Formula & Symmetry & Case & Theory & Result & observed \\
\hline
NaLi2Sb & Fm-3m & - & DFT-PBEsol & formation enthalpy -0.6 eV atom⁻¹ & - \\
RbKTe & F-43m & - & DFT (LDA) & formation enthalpy -1.0 eV atom⁻¹ & - \\
(11-20)-oriented Hg2PBr surface & R3m, #160 & slab thickness = 4.3 Å & DFT (LDA) & theoretical band gap 2.3 eV & - \\
magnesium monosulfide (MgS) & P63mc, #186 & - & DFT-PBEsol & electron effective mass m* 0.25 m₀ & - \\
(11-20)-oriented InGaAs2 surface & P3m1, #156 & slab thickness = 6.3 Å & PBE+D3(BJ) & theoretical band gap 0.9 eV & Ga0.5In0.5As (alloy, F-43m): band gap = 0.72 eV (polycrystal, 300 K, direct, n = 5e16 to 2.5e18 cm-3, photoconductivity) \\
chromium(III) vanadate (CrVO4) & I41md, #109 & gap: HSE06, wavelength: 589, thickness: 500 & r2SCAN+U with independent particles and HSE06's gap & ion-clamped dielectric constant within the independent-particle approximation (IPA) 9.32 & - \\
trititanium aluminide (Ti3Al) & P63/mmc, #194 & - & DFT-PBEsol & elastic tensor component C44 58.99 GPa; ν_VRH 0.288; longitudinal wave velocity of the polycrystalline aggregate 6.772 km/s; polycrystalline shear wave velocity 3.697 km/s; elastic Debye temperature θD 486.2 K & C44 = 64.1 GPa (single crystal, rectangular parallelepiped resonance), Poisson's ratio = 0.31 (polycrystal, 298 K), Debye temperature = 495 K (polycrystal, calorimetric, specific heat) \\
LaPt4Cd & F-43m, #216 & pair: Cd La & a learned potential & lowest energy to swap two atoms with a machine-learned force field (MLFF-optimized cells, not reoptimized by DFT) 1.71 eV; MLIP energy of the most stable alternative ordering relative to the crystal (smallest cells, or any cell if clearly below the crystal, relaxed with the MLIP but not DFT) 78 meV per atom & - \\
BaSr2TiO5 & P4/mmm, #123 & - & DFT-HSE06 & theoretical band gap 2.9 eV & - \\
BaV8O20 & P2 & - & r2SCAN+U & crystallographic density Dx 3.16 g/cm^3; energy above the convex hull of competing phases 38 meV per atom & - \\
Hf2S3 & C2/m, #12 & - & r2SCAN, from the optical spectrum & conduction-electron plasma energy 4.28 eV & - \\
ZnAl2 & P-3m1 & - & PBEsol with the coupling to phonons & Sommerfeld constant γ 3.77 mJ/(mol K²) & - \\